Crystal	Symmetry	System	Method	Remark	Computed E_gap [eV]	measured
Cd5SeTe4	R3m	-2% biaxial strain in the (0001) plane	LDA	doubtful: the gap is so narrow that the bands may be crossed or inverted	0.12	unstrained Cd5SeTe4 (alloy, F-43m): band gap 1.43 eV (photoluminescence)
C8Br8O2Te2	P-1, No. 2	-	N12-SX	-	1.52	-